* Ni3In (space group #194): PBEsol+DMFT Sommerfeld coefficient γ 26.840 mJ/(mol K²); vs lab value: Sommerfeld coefficient = 51.6 mJ/(mol K²) (with the phonons' share taken from Ni₃Sn, at a low temperature, from the heat capacity, on a sintered polycrystal)
* Ti6Ga2C (space group #123): PBEsol+DMFT Sommerfeld coefficient γ 32.958 mJ/(mol K²)
* W2VSe4Te2 (space group #156), (0001)-plane biaxial strain: -3%: PBEsol+DMFT Sommerfeld coefficient γ 40.824 mJ/(mol K²)
* TiNbCo4 (space group #91): PBEsol+DMFT Sommerfeld coefficient γ 38.658 mJ/(mol K²)
* RuNiPt6 (space group #139): PBEsol+DMFT Sommerfeld coefficient γ 40.272 mJ/(mol K²)
* Ti2NiAl3, (10-10) film, about 9 Å thick (on the ordered crystal's own axes): PBEsol+DMFT Sommerfeld coefficient γ 25.176 mJ/(mol K²)
* VPtSe2Te2 (space group #156): PBEsol+DMFT Sommerfeld coefficient γ 72.72 mJ/(mol K²)
* SrRuO3 (space group I4/mcm), at 4.5 GPa: PBEsol+DMFT Sommerfeld coefficient γ 36.865 mJ/(mol K²); vs lab value: SrRuO3 (Pnma) at ambient pressure: Sommerfeld coefficient = 33 mJ/(mol K²)